FePt₆In intermetallic in P4/mmm by DFT (r2SCAN) => maximum spin moment within an atomic sphere 3.63 μB
La₂MnPd₉ intermetallic in P4/mmm by DFT (r2SCAN) => maximum spin moment within an atomic sphere 4.28 μB
Sc2Co3Ga5 in Ibam by DFT (r2SCAN) => maximum spin moment within an atomic sphere 0.87 μB
HfNbMn₄ intermetallic in P-3m1 by DFT (r2SCAN) => maximum spin moment within an atomic sphere 3.07 μB
Nb₇Co₆ mu phase by DFT (r2SCAN) => maximum spin moment within an atomic sphere 1.16 μB, energy by which the best altermagnetic configuration is favored over the best non-altermagnetic one -12 meV per magnetic atom
Sr₂AcUS₆ (strontium actinium uranium sulfide) in P2₁/c by r2SCAN+rVV10 => maximum spin moment within an atomic sphere 1.18 μB, energy by which the best altermagnetic configuration is favored over the best non-altermagnetic one -1.2 meV per magnetic atom
SrMn₂As₂ (strontium manganese arsenide) in I4/mmm by DFT (r2SCAN) => maximum spin moment within an atomic sphere 3.88 μB; vs experiment: SrMn2As2 (trigonal CaAl2Si2-type, P-3m1): ordered moment = 3.6 μB (for Mn, neutron diffraction)
Heusler UNi₂In by DFT (r2SCAN) => maximum spin moment within an atomic sphere 1.93 μB
NiNb2O6 in P321 by r2SCAN+U => maximum spin moment within an atomic sphere 1.69 μB
Cu₅MnBr₁₂ (copper manganese bromide) in C2/m by r2SCAN+U+rVV10 => maximum spin moment within an atomic sphere 4.47 μB
Sr₃LaMn₂W₂O₁₂ in P2₁ by r2SCAN+U => maximum spin moment within an atomic sphere 4.16 μB, avg. spin splitting (VBM − 1 eV to VBM) 0.020 eV, splitting between spin-up and spin-down bands averaged over the bottom 1 eV of empty states 0.010 eV, energy by which the best altermagnetic configuration is favored over the best non-altermagnetic one 0.5 meV per magnetic atom
YSc₆Zr₃ intermetallic in P2₁/m by DFT (r2SCAN) => maximum spin moment within an atomic sphere 0.38 μB
Li₂USn₃Se₆ (lithium uranium tin selenide) in C2/m by r2SCAN+rVV10 => maximum spin moment within an atomic sphere 2.04 μB
Zr₂FeP (zirconium iron phosphide) in Amm2 by DFT (r2SCAN) => maximum spin moment within an atomic sphere 2.17 μB
Nb2Mn3Co in R-3m by DFT (r2SCAN) => maximum spin moment within an atomic sphere 2.75 μB
CuRuF7 in Imma by r2SCAN+U => maximum spin moment within an atomic sphere 1.57 μB, avg. spin splitting (VBM − 1 eV to VBM) 0.053 eV, splitting between spin-up and spin-down bands averaged over the bottom 1 eV of empty states 0.016 eV, energy by which the best altermagnetic configuration is favored over the best non-altermagnetic one 0.4 meV per magnetic atom
BaNiIrO₆ (barium nickel iridium oxide) in P312 by r2SCAN+U => maximum spin moment within an atomic sphere 1.05 μB